Simulation summary

r2SCAN+rVV10 run on P4/nmm LaOBr(001) on P42/mnm SnO2(110) finished: work of separation = 0.345 J/m², shortest interatomic distance across the interface = 2.87 angstrom, interface dipole = -0.805 eV
DFT-r2SCAN run on HfGa2-type TiAl2, magnesium substituting for aluminum (MgAl) (next to 8 Al and 4 Ti), 1 out of 16 finished: unit-cell parameter a = 3.965 angstrom, lattice parameter c = 24.28 angstrom, average distance from the impurity site to the 12 nearest atoms = 2.835 angstrom, volume change per atom = 1.280 %
DFT-r2SCAN run on tetragonal Sr2MgIn12 intermetallic in P4/nbm, tetragonal finished: number of electrons in occupied 5s states per In atom = 1.2, DOS-weighted average of E − E_F over occupied In 5s states = -5.47 eV, number of electrons in occupied 5p states per In atom = 2.2, DOS-weighted average of E − E_F over occupied In 5p states = -2.87 eV
DFT-r2SCAN run on hexagonal Hf2Ir3Al intermetallic in P63/mmc, hexagonal finished: spectral width of the hyperbolic regime = 0.00 eV, average imaginary part of the interband relative permittivity (800–2500 nm) = 38
DFT-r2SCAN run on rhombohedral Sr3Rh2Cu intermetallic in R-3c, rhombohedral finished: imaginary part of the interband dielectric function at 0.5 eV = 26, imaginary part of the interband dielectric function at 0.75 eV = 16, imaginary part of the interband dielectric function at 1 eV = 13, imaginary part of the interband dielectric function at 1.25 eV = 12, imaginary part of the interband dielectric function at 1.5 eV = 12, imaginary part of the interband dielectric function at 2 eV = 11
DFT-r2SCAN run on orthorhombic sodium magnesium chloride (Na2MgCl4) in Cmmm, orthorhombic finished: lowest ω_opt(Γ) (< 0 if imaginary) = 88.89 cm⁻¹, one-third of the trace of the high-frequency dielectric tensor = 2.390, long-wavelength index of refraction (isotropic average) = 1.546; vs measured: Na2MgCl4 (Pbam): refractive index = 1.6 (at 589 nm, greatest principal value)
DFT-HSE06 run on orthorhombic Ag2Ta2O3F6 in P212121, orthorhombic finished: calculated direct band gap = 4.83 eV, calculated band gap including spin-orbit coupling = 4.64 eV, calculated direct band gap with SOC = 4.66 eV
a learned potential run on a-Si0.64Sc0.27Sr0.09O1.041N0.49 finished: mass density = 3.117 g cm⁻³, total atom concentration = 77.217 atoms/nm³, mean cationic coordination number = 4.728
DFT-r2SCAN run on orthorhombic ScHf5Zn6 intermetallic in Immm, orthorhombic finished: Bader partial charge averaged over Sc sites = 1.43 e, Bader partial charge averaged over Hf sites = 1.06 e, Bader partial charge averaged over Zn sites = -1.12 e
DFT-r2SCAN run on cubic gallium bismuth arsenide (Ga8BiAs7) in F-43m, cubic finished: rigidity modulus = 43 GPa, elastic modulus (E) = 107 GPa
r2SCAN+U run on trigonal lead nickel uranium oxide (PbNiUO6) in P312, trigonal finished: energy above hull (E_hull) = 57 meV/atom, ρ = 8.64 g cm⁻³
r2SCAN shifted to the HSE06 gap run on orthorhombic Ba2Sb2O7 in Imma, orthorhombic finished: n(0) = 1.93, electronic part of the relative permittivity (ε_el) = 3.73, real refractive index (589 nm) = 1.97, long-wavelength birefringence = 0.021, Δn at 589 nm = 0.022, ν_d = 31
DFT-r2SCAN run on tetragonal Co2AgCu intermetallic in I4/mmm, tetragonal, (100) facet, 8.9 Å thick finished: max. atomic spin moment m_s = 2.052 Bohr magnetons
DFT-r2SCAN run on BaSrZn2F8 in I-4 finished: nearest-neighbour bond length d(Zn–F) = 1.91 angstrom, nearest-neighbour bond length d(Sr–F) = 2.50 angstrom, nearest-neighbour bond length d(Ba–F) = 2.63 angstrom
DFT-r2SCAN run on orthorhombic zirconium gold carbide (Zr3AuC) in Cmcm, orthorhombic finished: imaginary part of the interband dielectric function at 0.5 eV = 47, imaginary part of the interband dielectric function at 0.75 eV = 37, imaginary part of the interband dielectric function at 1 eV = 31, imaginary part of the interband dielectric function at 1.25 eV = 32, imaginary part of the interband dielectric function at 1.5 eV = 26, imaginary part of the interband dielectric function at 2 eV = 17
EV93 run on tetragonal Sc3Ta2N5O2 in I4/mmm, tetragonal (remark: doubtful: the gap is so narrow that the bands may be crossed or inverted) finished: calculated VBM–CBM gap = 0.12 eV
DFT-r2SCAN run on rhombohedral Rb2SiTe3O12 in R-3m, rhombohedral finished: m_e* (DOS) = 0.33 m_e, effective density of states in the conduction band at 300 K = 4.8e+18 per cm³, energy difference between the first and second conduction bands = 3.74 eV, effective mass (holes) = 4.6 m_e, valence-band density-of-states effective mass = 9.0 m_e, N_v at 300 K = 6.8e+20 per cm³
DFT-PBEsol run on orthorhombic vanadium molybdenum oxide (V2MoO8) in Cmm2, orthorhombic, -0.75% uniaxial strain parallel to [010] finished: atomic volume = 12.9 A^3/atom; vs measured: unstrained V2MoO8 (Cmm2): volume = 13.18 Å³/atom (diffraction)
DFT-r2SCAN run on Au4Sb in I4/m finished: Au 5d PDOS at E_F (states/eV/Au atom) = 0.079, Sb 5s PDOS at E_F (states/eV/Sb atom) = 0.039, Sb 5p PDOS at E_F (states/eV/Sb atom) = 0.41
r2SCAN+SOC run on tetragonal barium gold aluminum germanide (BaAuAl2Ge) in I4mm, tetragonal, neutral aluminum antisite on the gold site (AlAu), 25-atom host supercell, chemical potentials taken from the elemental phases finished: defect formation energy = 1.42 eV
r2SCAN+SOC run on tetragonal indium in I4/mmm, tetragonal finished: ρλ figure of merit for basal-plane transport = 7.668 10⁻¹⁶ Ω m², ρ × λ parallel to the c axis = 7.332 10⁻¹⁶ Ω m²
DFT-HSE06 run on monoclinic ordered AuIn0.5Al0.5SSe in C2, monoclinic finished: ρ = 6.165 g cm⁻³, average nearest-neighbor distance = 2.363 angstrom, unit-cell parameter a = 8.190 angstrom, unit-cell parameter b = 11.56 angstrom, lattice parameter c = 5.861 angstrom, lattice parameter β (conventional cell) = 132.7 degrees
DFT-r2SCAN run on TaRh6In5 in Cmmm finished: bulk elastic modulus = 178 GPa
r2SCAN+rVV10 run on tetragonal ordered SnSb0.8As0.2 in I4/mmm, tetragonal finished: Sn 5s PDOS at E_F (states/eV/Sn atom) = 0.10, Sn 5p PDOS at E_F (states/eV/Sn atom) = 0.22, Sb 5s PDOS at E_F (states/eV/Sb atom) = 0.030, Sb 5p PDOS at E_F (states/eV/Sb atom) = 0.34, As 4s PDOS at E_F (states/eV/As atom) = 0.023, As 4p PDOS at E_F (states/eV/As atom) = 0.30